DFT results

| compound | symmetry | case | method | remark | result | experimental value |
|---|---|---|---|---|---|---|
| KNbS2 | P63/mmc | holes | r²SCAN + SOC | The undoped crystal's own electrons and holes change the coefficient by 10 μV/K or more up to 10¹⁸ per cm³ at 900 K, and the second set's often at heavier doping and lower temperature too. Those values hang on the gap, and on giving electrons and holes the same relaxation time. r2SCAN usually makes a gap too narrow. HSE06 gives these bands a gap of 1.29 eV | thermopower at 600 K for a doping level of 1e+18 cm⁻³ 504 uV/K; thermopower at 600 K for a doping level of 1e+19 cm⁻³ 308 uV/K; thermopower at 600 K for a doping level of 1e+20 cm⁻³ 135 uV/K | - |
| colquiriite-type LiSAF | - | - | r²SCAN | - | average QTAIM charge of Li 0.92 e; average QTAIM charge of Sr 1.76 e; average QTAIM charge of Al 2.64 e; average QTAIM charge of F -0.89 e | - |
| Y3AgIn3Ge2 | P-62m, #189 | - | r²SCAN | - | absolute value of eQV_zz/h at the indium nucleus 135 MHz; position of the highest-frequency peak in the indium NQR spectrum 22.3 MHz; Ge-site V_zz -10.1 ×10²¹ V/m²; (V_xx − V_yy)/V_zz at the Ge site 0.00; absolute value of eQV_zz/h at the germanium nucleus 48.1 MHz; position of the highest-frequency peak in the germanium NQR spectrum 8.01 MHz | - |
| h-boron nitride | P6_3/mmc, #194 | - | r²SCAN+rVV10 | - | mean atomic volume 9 Å^3/atom | volume 9.04 Å³/atom (diffraction) |
| α-quartz silica | P3_221, #154 | carbon incorporated on the oxygen sublattice neighboring a potassium interstitial defect | HSE06 | C_O–K_i(+2) may not be converged | charge-state transition level (2+/+) referenced to the VBM 1.67 eV; charge-state transition level (2+/+) under the CBM 6.11 eV | - |
| La3AgGeSe7 | P6_3, #173 | - | r²SCAN+rVV10 shifted to the HSE06 gap | - | calculated optical absorption onset relative to E_g 0.37 eV; direct absorption onset at α = 10 μm⁻¹ 2.93 eV; direct optical absorption coefficient α at λ = 589 nm 0.00 per μm; ideal solar cell efficiency for a 0.5 μm thick absorber with direct absorption only 9.5 % | - |
| AgIn5Te4Se4 | P-42m, #111 | - | r²SCAN and r²SCAN+rVV10 | - | optical permittivity ε_opt 8.63; ionic contribution to the dielectric constant 3.58; RI 2.94; birefringence magnitude 0.024; sub-bandgap reflectance 0.242; electronic polarizability α_e 75.9 Å³ per formula unit | - |
| K2MnBr4 | P21/m | - | HSE06 | - | max abs(m) in Mn atomic spheres 4.40 μ_B | - |
| gadolinium oxide (Gd2O3) | R-3c, #167 | - | HSE06 | - | calculated electronic band gap 5.5 eV | Gd2O3 (bixbyite, Ia-3): band gap 5.3 eV |
| Sr6Sb2N | P21/c | - | r²SCAN+rVV10 | - | ρλ product along the least favorable axis 49.1 ×10⁻¹⁶ Ω m² | - |
| LiYS2 | R-3m | - | r²SCAN | - | crystallographic density D_x 3.252 g/cc; average nearest-neighbor distance ⟨d_NN⟩ 2.734 Å; unit cell dimension a 3.909 Å; lattice constant c 18.52 Å; average of the 6 shortest interatomic distances from the Li site 2.735 Å | a = 3.898, c = 18.56 Å |
| spinel zinc chromite | - | - | r²SCAN+U and HSE06 | - | optical permittivity ε_opt 4.38; ionic contribution to the dielectric constant 4.82; RI 2.09; birefringence magnitude 0.000; sub-bandgap reflectance 0.125; electronic polarizability α_e 9.14 Å³ per formula unit | - |
| CaBi2Sb | P4/mmm, #123 | - | r²SCAN+rVV10 | - | calculated SOC-corrected band gap 0.00 eV | - |
| calcium sulfate (CaSO4) | I4_1/a, #88 | - | AM05 | - | mean atomic volume 11 Å^3/atom | CaSO4 (Cmcm): volume 12.73 Å³/atom (diffraction) |
| LiYbAlCl6 | P-31c, #163 | - | r²SCAN + SOC | - | SOC-induced valence-band spin splitting 0.00 meV; linear-in-k valence-band spin-splitting parameter 0.00 eV Å; energy separation of the spin-split conduction bands 0.00 meV; conduction-band spin-splitting constant α 0.00 eV Å | - |
| CsAgCdS2 | I-4m2, #119 | - | PBEsol | - | S-wave velocity of the polycrystalline material 1.695 km/s; Debye temperature Θ_D from the average sound velocity 191.5 K | - |
| CaPtF6 | R-3 | electrons | HSE06 + SOC | The electrons are so heavy that they may hop rather than move in bands, which the calculation assumes | thermopower at 600 K for a doping level of 1e+18 cm⁻³ -862 uV/K; thermopower at 600 K for a doping level of 1e+19 cm⁻³ -664 uV/K; thermopower at 600 K for a doping level of 1e+20 cm⁻³ -466 uV/K; thermopower at 600 K for a doping level of 1e+21 cm⁻³ -267 uV/K | - |
| Zr2CoCuZn | P21/m | - | r²SCAN | - | C11 139 GPa; C12 109 GPa; C13 81.4 GPa; C22 174 GPa; C23 87.0 GPa; C33 196 GPa | - |
| Fe3RhPd2 | Cmmm, #65 | - | r²SCAN | - | net magnetic moment μ 1.9 μB per atom | - |
| AuScO2 | R-3m, #166 | - | PBEsol+U | - | hole conductivity effective mass (directional harmonic mean) 0.351 m₀ | - |
| KMg3Pd(AsO4)3 | C2/c, #15 | - | r²SCAN | - | E_form -2.0 eV/atom | - |
| LiZnGe | Imm2 | - | r²SCAN | - | net magnetic moment μ 0.0 μB per atom | - |
| amorphous Si62Mg17Y11B10 oxynitride with 20% N | - | - | r²SCAN+rVV10 | a learned potential made the glass | clamped-ion relative permittivity 2.83; static relative permittivity 7.32 | - |
| Ti5MnRu4 | P4/mmm, #123 | - | r²SCAN | - | volume-specific absorption cross-section σ_abs/V of a small sphere in H₂O (400–700 nm) 7.1 μm²/μm³; volume-specific absorption cross-section σ_abs/V of a small sphere in H₂O (700–1350 nm) 3.3 μm²/μm³ | - |
| Ba8InN4 | R-3m, #166 | - | r²SCAN | - | crystallographic density D_x 4.490 g/cc; average nearest-neighbor distance ⟨d_NN⟩ 2.821 Å; unit cell dimension a 8.046 Å; lattice constant c 25.12 Å; average of the 3 shortest interatomic distances from the Ba site 2.761 Å | - |
| CaYPtZn | Amm2, #38 | - | r²SCAN | - | Fermi-level DOS projected onto Ca 3d orbitals (per eV per Ca atom) 0.49; Fermi-level DOS projected onto Y 4d orbitals (per eV per Y atom) 0.91; Fermi-level DOS projected onto Pt 5d orbitals (per eV per Pt atom) 0.097; Fermi-level DOS projected onto Zn 3d orbitals (per eV per Zn atom) 0.008 | - |
| C12H24Br2FeN24O6 | P-1, #2 | Mössbauer hyperfine parameters of 57Fe | r²SCAN+rVV10 | - | isomeric shift of Fe referred to alpha iron 0.43 mm/s; Fe Mössbauer ΔE_Q 0.69 mm/s; Fe-site V_zz 3.97 ×10²¹ V/m²; (V_xx − V_yy)/V_zz at the Fe site 0.54 | - |
| Bi2In3S7 | Cmc21 | at 300 K | r²SCAN+rVV10 | - | cubic anharmonic force as a percentage of the harmonic force at classical thermal displacements 23; 4ph percentage of the scattering rate of heat-carrying modes 8; percentage contribution of tunneling to thermal conductivity 41 | - |
| Ag6Se2ClF | R3, #146 | - | r²SCAN | - | valence-band separation E_v1 − E_v2 0.22 eV | - |
| Na2SiS3 | Cc, #9 | - | r²SCAN+rVV10 | - | net magnetic moment μ 0.0 μB per atom | - |
| MnNi14Cu | P4/mmm | - | r²SCAN + SOC | - | spin magnetization μ₀M 0.89 T | - |
| (HfO2)0.865(Ta2O5)0.081(ZrO2)0.054 glass | - | - | r²SCAN+rVV10 | a learned potential made the glass | harmonic specific heat at 500 K 0.328 J/(g K); harmonic specific heat at 600 K 0.339 J/(g K) | - |